Computed values

r²SCAN+rVV10 run on Bi2C2Zr3 (space group R-3m) finished: width of the energy window where the principal components of Re ε differ in sign = 0.29 eV, C* = 4, L* = 78, color coordinate a* = 0.00, yellowness (b*) = 4, lowest plasma energy Ep over electric-field directions = 0.91 eV
DFT-r2SCAN run on L1₀-ordered AgAu, +2% uniaxial strain along [100] finished: cell length c = 4.107 angstrom, mass density = 14.50 g/cm^3, average transverse strain = -0.817 %
G0W0 with spin-orbit coupling run on LiSrP (space group P63/mmc) finished: calculated VBM–CBM gap = 2.5 eV
DFT-r2SCAN run on Heusler Ga2LiRh finished: calculated VBM–CBM gap = 0.0 eV [measured: band gap = 0 eV (a metal, no gap)]
DFT-PBE run on B2Pt6ScTm (space group P4mm) (remark: 4f moments left out) finished: net spin moment = 0.0 μB per atom
r²SCAN+D4, averaged at 300 K run on AlI3Te6 (space group R-3c) finished: average effective mass of holes = 0.86 m_e
DFT-PBE run on stetindite (cerium(IV) silicate) finished: formation energy = -3.1 eV atom⁻¹ [measured: formation enthalpy = -1972 kJ/mol (powder, 298 K, oxide melt solution calorimetry)]
vdW-DF3-opt2 run on CdH6IrK (space group R3m) finished: V/N = 13 Å3/atom
PET-OMAD-S (machine-learned potential) run on layered LiO2Rh, -1% biaxial strain in the (0001) plane finished: V/N = 9 Å3/atom
DFT-r2SCAN run on PTi3 (space group I-4) finished: mass density = 4.72 g/cm^3, energy above the convex hull of competing phases = 15 meV/atom, energy of cohesion = 5.27 eV atom⁻¹, electronic density of states at the Fermi level N(EF) = 0.62 per eV per atom [measured: PTi3 (P42/n): density = 4.64 g/cm³ (X-ray)]
PET-OMat-S (machine-learned potential) run on AuCSc (space group P6_3mc) finished: formation energy = 0.1 eV atom⁻¹
r²SCAN+SOC run on N2NbTa (space group Pmm2) finished: formation energy = -1.3 eV atom⁻¹
DFT-r2SCAN run on RhBe3 (space group P63/mmc) finished: net spin moment = 0.0 μB per atom
DFT-PBEsol run on fergusonite lanthanum niobate (remark: without LO-TO splitting) finished: highest optical phonon frequency at Γ = 785 1/cm [measured: highest zone-centre phonon = 803 cm⁻¹ (at room temperature, by Raman spectroscopy, on a polycrystal)]
DFT-r2SCAN run on Li5Ni3O8 (space group P-1) finished: V/N = 8 Å3/atom
DFT-PBEsol run on Hf2N4NbZr (space group Cmmm), -2.4% uniaxial strain along [010] finished: V/N = 11 Å3/atom
DFT-PBE run on NaOH (sodium hydroxide) (space group P4_122) finished: formation energy = -1.3 eV atom⁻¹ [measured: NaOH (Cmcm): formation enthalpy = -425.8 kJ/mol, or -1.471 eV/atom (powder, 298.15 K, solution calorimetry in water)]
a learned potential, quasi-harmonic to first order, on a structure that the potential relaxed and DFT didn't run on Li4Pd7Ge6 (space group Im-3m) finished: direction-averaged linear CTE at 300 K (MLIP) = 12.1 ppm/°C, average linear CTE (300–1000 K, MLIP) = 12.9 ppm/°C, thermodynamic Grüneisen parameter at 300 K computed with a machine-learned interatomic potential = 1.59, thermal pressure coefficient at 300 K from a machine-learning potential = 4.00 MPa/K, linear thermal expansion coefficient along the a axis at 300 K from a machine-learning potential = 12.1 ppm/°C, b-axis CTE at 300 K (ML potential) = 12.1 ppm/°C
DFT (LDA) run on galena (lead(II) sulfide), at 2 GPa finished: Voigt–Reuss–Hill shear modulus = 36.56 GPa, Hill-averaged Young's modulus = 94.18 GPa, C11 = 187.0 GPa, C12 = 17.66 GPa, C44 = 19.16 GPa, νH = 0.288 [measured: PbS (Fm-3m) at ambient pressure: Poisson's ratio = 0.276 (isotropic average of measured elastic constants); PbS (cubic, Fm-3m) at ambient pressure: C44 = 24.8 GPa; PbS (galena, Fm-3m) at ambient pressure: shear modulus = 31.9 GPa (single crystal, 298 K), C12 = 29.8 GPa (single crystal, 298 K); PbS (rock salt, Fm-3m) at ambient pressure: Young's modulus = 70.2 GPa (ultrasonic sound velocity), C11 = 126.1 GPa (300 K)]
DFT-PBEsol run on AuSSbSe (space group Amm2), at 2 GPa finished: maximum distance from Au to its first-shell neighbors = 2.677 angstrom, dilatation ΔV/V = -2.675 %
DFT-PBE run on AuGe2, slab cut parallel to the (311) plane, about 8 Å thick, with Al for the outermost Ge (remark: doubtful) finished: density of states N(E) averaged over approximately EF ± 0.2 eV = 0.438 states/eV per atom
DFT-PBEsol run on ZnTe (zinc telluride) finished: conduction-band effective mass = 0.08 m_e [measured: electron mass = 0.12 m_e (cubic (Td), single crystal)]
r²SCAN+rVV10 run on AlCr2O6V (space group R3) finished: largest atomic magnetic moment = 2.35 μB, magnetisation μ0M = 0.25 T, energy gain of the FM state over the most stable alternative spin configuration = -47 meV per magnetic atom
r²SCAN+U run on Na2CrO3 (space group C2/c) finished: formation energy = -2.1 eV atom⁻¹